DFT results

Compound, Space group, Case, Functional, Volume per atom [Å^3/atom], experiment
tetragonal HfPt₂Ni, "I4/mmm, #139", -, GAM, 15.6, -
rhombohedral In₄Ga₃N₂As₅, "R3m, #160", -, PET-OMAD-S (machine-learned potential), 22.4, -
orthorhombic Ru₄O₅, "Cmcm, #63", -, r2SCAN, 10.5, -
rhombohedral CsAgTe, "R3m, #160", -, r²SCAN+rVV10, 38.8, -
triclinic GeSb₂Se₇, "P1̄, #2", -, r²SCAN+rVV10, 29.4, -
Sr9Cu2Zn4O14, C2/m, -, HSE06, 15.4, volume 15.44 Å³/atom (diffraction)
triclinic GeVTe₃, "P1̄, #2", -, r²SCAN+rVV10, 28.2, -
monoclinic BaSbAs, "P2₁/m, #11", uniaxial strain ε = +0.5% along [001], MACE-MPA-0 (machine-learned potential), 33.4, -
tetragonal MoB, -, under biaxial strain of +1.6% in the (100) plane, r2SCAN, 10.5, unstrained MoB (I41/amd): volume 10.23 Å³/atom (diffraction)
trigonal BaInSnH, "P3m1, #156", -, mBEEF, 27.2, -
cubic CoAgAl₂, "Fm3̄m, #225", at 7.5 GPa, PBEsol, 12.9, -
B2 LaCd, -, -, WC, 28.5, volume 29.66 Å³/atom (diffraction)
hexagonal Ti₄Te₅, "P6₃/mmc, #194", -, r²SCAN+rVV10, 23.6, -
CrPdP, P-62m, -, r2SCAN, 14.2, -
orthorhombic LaIn₆Sn, "Cmmm, #65", -, r2SCAN, 27.0, -
orthorhombic C₁₀H₈ClN, "Pca2₁, #29", -, r²SCAN+rVV10, 10.1, -
GeAs4Te7, P-3m1, -, r²SCAN+rVV10, 27.8, -
BaAg2Sb2, P4/nmm, -, r²SCAN+rVV10, 26.8, -
tetragonal FeGa₃, "P4₂/mnm, #136", -, r²SCAN+rVV10, 15.4, volume 16.07 Å³/atom (diffraction)
C6Al2Cl10N2S4, P-1, at 0.5 GPa, HSE06+D3(BJ), 20.9, "C6Al2Cl10N2S4 (P-1) at ambient pressure: volume 22.63 Å³/atom (293 K, diffraction)"
monoclinic W₂Mo₂S₂Te₅Se, "Cm, #8", under biaxial strain of +3% in the (001) plane, r²SCAN+D3(BJ), 24.4, -
hexagonal ZrCu₂Al, "P6₃/mmc, #194", -, r²SCAN+SOC, 15.3, -
triclinic Sc₄AsTeSe₃, "P1̄, #2", "39% unlike-species pairs, P1̄ ordering", PET-OMAD-S (machine-learned potential), 22.5, -
rhombohedral Li₂AgPuCl₆, "R3, #146", -, r²SCAN+U, 23.3, -
monoclinic Ag₂P₂O₇, "C2/m, #12", -, r²SCAN+D4, 12.5, -
Cs3CrBr6, P21/c, -, r²SCAN+U+rVV10, 38.5, -
monoclinic Tl₂CuHgCl₆, "C2/m, #12", -, r²SCAN+U+rVV10, 26.4, -
rhombohedral Y₈C₃O, "R3̄m, #166", -, optB86b-vdW, 21.7, -
trigonal Tl₃CdNp₂O₉, "P3̄m1, #164", -, r²SCAN+U, 15.6, -
In2NSb, R3m, -, r²SCAN+SOC, 24.1, -
MgMoN2, P63/mmc, -, PET-OMat-S (machine-learned potential), 9.8, "volume 9.68 Å³/atom (298 K, diffraction)"
rhombohedral BaAl₂Sb₂O₇, "R32, #155", -, r2SCAN, 17.2, -